DFT results

We ran r²SCAN+rVV10 on amorphous B59Si41 oxide (remark: a learned potential made the glass) and found that its longitudinal speed of sound is 4.39 km/s and its transverse speed of sound is 2.50 km/s. When alpha-Co (space group P6_3/mmc) is calculated with rev-vdW-DF2, the longitudinal speed of sound is 6.41 km/s, the transverse speed of sound is 3.50 km/s and the Debye temperature is 527 K. In the lab, it shows a longitudinal speed of sound of 5.73 km/s (polycrystal), a transverse speed of sound of 3.049 km/s (298 K) and a Debye temperature of 386 K (hcp, 298 K, calorimetric). When amorphous B44Si34Na22 oxide is calculated with r²SCAN+rVV10 (remark: a learned potential made the glass), the longitudinal speed of sound is 4.72 km/s and the transverse speed of sound is 2.71 km/s. We ran r²SCAN+rVV10 on glassy Si0.68B0.32O0.736N0.736 (remark: a learned potential made the glass) and found that its longitudinal speed of sound is 7.85 km/s and its transverse speed of sound is 4.47 km/s. We ran r²SCAN+rVV10 on glassy B0.5Y0.32Al0.18O1.091N0.273 (remark: a learned potential made the glass) and found that its longitudinal speed of sound is 6.09 km/s and its transverse speed of sound is 3.12 km/s. We ran BEEF-vdW on orthorhombic I and found that its longitudinal speed of sound is 1.66 km/s, its transverse speed of sound is 0.982 km/s and its Debye temperature is 76.4 K. Experiment gives it a Debye temperature of 106 K (calorimetric, fitted to heat capacity curve). When amorphous Si52B34Mg14 oxide is calculated with r²SCAN+rVV10 (remark: a learned potential made the glass), the longitudinal speed of sound is 5.42 km/s and the transverse speed of sound is 3.09 km/s. We ran revTPSS on α-Bi2O3 (space group P21/c) and found that its longitudinal speed of sound is 3.33 km/s, its transverse speed of sound is 1.81 km/s and its Debye temperature is 233 K. Experiment gives it a Debye temperature of 316 K (α).